Compound	Symmetry	Method	Result	lab value
YCuS2	P3m1	Boltzmann equation in PBEsol	mean κL at room temperature (BTE, PBEsol) 5.20 W/m-K	-
β-AgI	P63mc	PET-OMAD-S (machine-learned potential)	V/N 34 Å³/atom	volume 34.03 Å³/atom (diffraction)